How well do first-principles methods describe wurtzite CdSe (P63mc)?

C66: calculated: HSE06 hybrid DFT 15.7 GPa; DFT-LDA 15.1 GPa; GGA-PBE 13.9 GPa; vdW-DF-cx 12.3 GPa; revPBE 13.8 GPa; GGA-PBEsol 14.3 GPa; revPBE+D3 10.5 GPa; PBE0 15.8 GPa; SCAN 14.3 GPa; BLYP 14.2 GPa; rVV10 12 GPa; MS2 14.1 GPa; BEEF-vdW 13 GPa; r2SCAN meta-GGA 14.3 GPa | lab: 14.5 GPa (wurtzite); 14.3 GPa
Electron mobility at 300 K: calculated: PBEsol on HSE06 bands + spin-orbit coupling 706.3 cm²/(V s); AMSET without the carriers' screening of phonons (r2SCAN's bands fitted to HSE06's, with spin-orbit coupling) 418 cm²/(V s) | lab: 650 cm²/(V s) (295 K); 720 cm²/(V s) (300 K, drift mobility)
C12: calculated: r2SCAN+D3 46.5 GPa; GGA-PBE 37.71 GPa; revPBE+D3(BJ) 49.17 GPa; SCAN 44.3 GPa; GGA-PBEsol 44.55 GPa; BLYP 30.8 GPa; DFT-LDA 49.95 GPa; HSEsol 46.4 GPa; PBEsol+D3 51.84 GPa; BEEF-vdW 34.4 GPa; r2SCAN meta-GGA 44.15 GPa; PBE0 42.1 GPa; vdW-DF-cx 44.2 GPa; HSE06 hybrid DFT 41.7 GPa | lab: 45.2 GPa (hexagonal, point group 6mm, single crystal); 46.1 GPa; 46.09 GPa (single crystal, 298 K)
Electron mass: calculated: GGA-PBEsol 0.054 m_e; LAK 0.115 m_e; DFT-LDA 0.043 m_e; PBEsol+D3(BJ) 0.071 m_e; GGA-PBE 0.056 m_e; PBE+D3(BJ) 0.064 m_e; mBJ 0.172 m_e; PBE+D3 0.062 m_e; rSCAN 0.094 m_e; HSE06 hybrid DFT 0.111 m_e; WC 0.051 m_e; EV93 0.12 m_e; GAM 0.058 m_e; r2SCAN meta-GGA 0.097 m_e | lab: 0.13 m_e (at Γ)
Band gap: calculated: DFT-LDA 0.42 eV; DD-r2SCANH with spin-orbit coupling, on the r2SCAN+rVV10 structure 1.84 eV; GW (G₀W₀@r2SCAN) 1.82 eV; r2SCAN0, on the r2SCAN+rVV10 structure 2.48 eV; GGA-PBEsol 0.53 eV; r2SCANh, on the r2SCAN+rVV10 structure 1.66 eV; G₀W₀@r2SCAN 1.78 eV; SCAN 0.98 eV; mBJ 1.97 eV; AM05 0.61 eV; OFR2 0.80 eV; DD-r2SCANH 1.92 eV; revPBE 0.61 eV; HSE06 hybrid DFT 1.57 eV | lab: 1.75 eV (wurtzite, 298 K)
Entropy at 300 K: calculated: PET-OMAD-S (machine-learned potential) 87.02 J/(K mol CdSe); GGA-PBEsol 86.56 J/(K mol CdSe); r2SCAN meta-GGA 86.66 J/(K mol CdSe) | lab: 84.5 J/(mol K) (standard entropy, α, single crystal, 298.15 K, vapour pressure); 83.3 J/(mol K) (standard entropy, hexagonal, 298 K); 85.6 J/(mol K) (standard entropy, α, 298.15 K, second-law evaluation, uncertainty 5, Knudsen effusion vapour pressure)